First-principles data

* trigonal F<sub>2</sub>MgO<sub>6</sub>Se<sub>2</sub> in P-3: r2SCAN+rVV10 mean net atomic charge of Mg from Bader analysis 1.79 e, mean net atomic charge of Se from Bader analysis 3.07 e, mean net atomic charge of O from Bader analysis -1.12 e, mean net atomic charge of F from Bader analysis -0.61 e
* Pm-3m TiIr3(110) on F-43m AlSb(110): r2SCAN+rVV10 with HSE06 band edges (remark: this method failed a lab check: a barrier's change between two metals on one substrate) electron injection barrier 1.12 eV, hole injection barrier 0.434 eV
* monoclinic B<sub>2</sub>O<sub>6</sub>RbSb in Cc: r2SCAN NLO coefficient d<sub>powder</sub> 0.64 pm/V, largest nonlinear optical coefficient d with fundamental and second harmonic polarised in the same direction 0.98 pm/V, Miller's rule coefficient Δ 0.095 pm/V
* PtSn2 in I4/mcm: r2SCAN volume 21 Å³/atom [experiment: PtSn2 (Fm-3m): volume = 22.19 Å³/atom (diffraction)]
* Pd8GaSn2 in Immm: r2SCAN ħω_p 5.45 eV, rms electron group velocity at E<sub>F</sub> 7.14 ×10⁵ m/s, ρλ 12.3 ×10⁻¹⁶ Ω m², plasma frequency along the direction where it is lowest 4.71 eV, max. plasma freq. 5.89 eV, best-axis ρλ 10.6 ×10⁻¹⁶ Ω m²
* monoclinic Ca<sub>2</sub>FeNbO<sub>6</sub> in P2<sub>1</sub>/c: r2SCAN crystallographic density D<sub>x</sub> 4.62 g/cc, signed distance to the hull of all other phases (positive above) -11 meV/atom, atomisation energy per atom 6.10 eV atom⁻¹
* TiO2(B) in C2/m, S on O's site, site 4i at 0.13 0 0.5, in the growth that favours it most: r2SCAN with HSE06 band edges (remark: further charges may be stable) defect formation energy at the valence band maximum (q = +4) -7.99 eV, defect formation energy at the valence band maximum (q = +3) -5.51 eV, defect formation energy at the valence band maximum (q = +2) -3.72 eV, defect formation energy at the valence band maximum (q = 0) 1.51 eV
* tetragonal GeMnSr in P4/nmm: r2SCAN formation enthalpy -0.5 eV atom⁻¹
* cubic YH<sub>2</sub>(111)/hexagonal InGaO<sub>3</sub>(0001) interface: r2SCAN+rVV10 minimum distance across the interface d<sub>min</sub> 2.14 Å, interface dipole -1.46 eV
* monoclinic CsRbSe<sub>3</sub>Sn in C2/m: r2SCAN+rVV10 b-axis hole effective mass 0.59 mₑ, m* of holes at 2° from the normal to (001) 8.6 mₑ, m* of holes at 2° from the a-axis 15 mₑ
* monoclinic Ge<sub>4</sub>SSe<sub>3</sub> in P2<sub>1</sub>/m, atomically thin sheet, 1-layer: LDA harmonic average of the effective mass of holes over crystal directions 0.306 mₑ
* Cu3Co(PO4)4 in Pm: r2SCAN+U principal EFG component V<sub>zz</sub> at the Co site -15.4 ×10²¹ V/m², η<sub>Q</sub>(Co) 0.94, absolute value of eQV_zz/h at the cobalt nucleus 157 MHz, highest Co NQR frequency 30.4 MHz
* cubic Al(100)/tetragonal K<sub>2</sub>HgO<sub>2</sub>(110) interface: r2SCAN+rVV10 minimum distance across the interface d<sub>min</sub> 1.70 Å, interface dipole 1.47 eV
* monoclinic CdMg<sub>2</sub>Te<sub>3</sub> in Cc, Al<sub>Mg</sub> defect, 4a (0, 0.08, 0), allowed μ<sub>i</sub> giving the lowest defect ΔH<sub>f</sub>: r2SCAN+rVV10 with HSE06 band edges defect formation energy at the valence band maximum (q = +1) -1.29 eV, defect formation energy at the valence band maximum (q = -1) 3.84 eV
* Ca7NbSi4O17F in Pc, interstitial H, in the growth that favours it most: r2SCAN with HSE06 band edges formation energy (E<sub>F</sub> = E<sub>g</sub>/2) 1.12 eV
* Cd2SnSiAs4 in I-42m, neutral Si vacancy, 32-atom cell: HSE06 density of states within about 0.4 eV of the Fermi energy 0.296 states/eV per atom
* Al2NiHo in Cmcm, #63: r2SCAN optical absorption per unit volume of a small spherical particle in water between 400 and 700 nm 17 μm²/μm³, optical absorption per unit volume of a small spherical particle in water between 700 and 1350 nm 4.7 μm²/μm³
* orthorhombic SrBi<sub>2</sub>Ta<sub>2</sub>O<sub>9</sub>(100)/tetragonal BaWO<sub>4</sub>(001) heterostructure: r2SCAN+rVV10 with HSE06 band edges VBM of the film relative to the substrate 0.76 eV, CBM of the film relative to the substrate -1.73 eV
* rhombohedral Cu<sub>2</sub>Te<sub>3</sub> in R-3m: r2SCAN+rVV10 volume 22 Å³/atom
* cubic Cu<sub>3</sub>TaTe<sub>4</sub>(110)/tetragonal Bi<sub>2</sub>O<sub>2</sub>Se(103) heterostructure: r2SCAN+rVV10 with HSE06 band edges VBM of the film relative to the substrate 1.15 eV, CBM of the film relative to the substrate 1.84 eV
* beta-zirconium nitride iodide, at T = 600 K: r2SCAN+rVV10 a-axis lattice thermal conductivity of a single 100 nm grain 5.4 W/mK, lattice thermal conductivity along the b axis within a single 100 nm grain 5.4 W/mK, intragranular κ<sub>lat</sub> along the c axis (grain size 100 nm) 0.39 W/mK
* half-Heusler RhSbZr, at T = 600 K: r2SCAN ω at 50% κ<sub>ph</sub> accumulation 86 cm^-1, ω at 90% κ<sub>ph</sub> accumulation 160 cm^-1
* orthorhombic As<sub>6</sub>Ba<sub>5</sub>In<sub>2</sub> in Pbam: r2SCAN+rVV10 mean net atomic charge of Ba from Bader analysis 1.32 e, mean net atomic charge of In from Bader analysis 0.56 e, mean net atomic charge of As from Bader analysis -1.29 e
* orthorhombic Be<sub>3</sub>MgSe<sub>4</sub> in Pmn2<sub>1</sub>: G0W0 with spin-orbit coupling theoretical E<sub>gap</sub> 4.9 eV
* monoclinic Nb<sub>3</sub>Ni<sub>2</sub>Si<sub>4</sub>Ta in Cm: PBEsol density of states within about 0.2 eV of the Fermi energy 0.270 states/eV per atom
* tetragonal Cl<sub>10</sub>Mg<sub>3</sub>Tl<sub>4</sub> in I4/mmm: r2SCAN+rVV10 conduction-band effective mass parallel to the ab plane 0.40 mₑ, m<sub>e</sub>* along c 20 mₑ
* hexagonal N<sub>3</sub>SnTi<sub>4</sub> in P6<sub>3</sub>/mmc: r2SCAN+DMFT at 600 K with no U on the anions, paramagnetic, from the conductivity under 0.5 eV ħω_p (DMFT, σ(ω) integrated from 0 to 0.5 eV) 4.52 eV
* orthorhombic Cr<sub>3</sub>Mo<sub>5</sub> in Cmmm: r2SCAN J<sub>s</sub> 0.081 T, DOS spin polarization at E<sub>F</sub> -10 %
* orthorhombic B<sub>4</sub>CaS<sub>7</sub> in Pmn2<sub>1</sub>, V<sub>B</sub> defect, 4b position, fractional coordinates 0.25, 0.17, 0.39, optimal growth conditions for forming the defect: r2SCAN with HSE06 band edges (remark: further charges may be stable) defect formation energy at the valence band maximum (q = +3) 0.27 eV, defect formation energy at the valence band maximum (q = +2) 0.49 eV, defect formation energy at the valence band maximum (q = +1) 1.18 eV, defect formation energy at the valence band maximum (q = 0) 2.32 eV, defect formation energy at the valence band maximum (q = -1) 3.28 eV, defect formation energy at the valence band maximum (q = -2) 4.99 eV
* monoclinic BiCdClO<sub>2</sub> in P2<sub>1</sub>/m, structure from r2SCAN with the rVV10 vdW correction: LC-ωPBE theoretical smallest direct gap 9.32 eV
* Pd3Se4 in Fd-3m, (110) surface: r2SCAN γ<sub>surf</sub> 0.6 J/m2
* rhombohedral CdInPS in R3m: GW (G0W0@r2SCAN) theoretical smallest direct gap 1.69 eV, renormalisation factor Z at the valence-band maximum 0.76, CBM quasiparticle weight Z 0.79, theoretical electronic band gap E<sub>g</sub> with SOC included 1.66 eV, theoretical minimum direct band gap with spin-orbit coupling 1.66 eV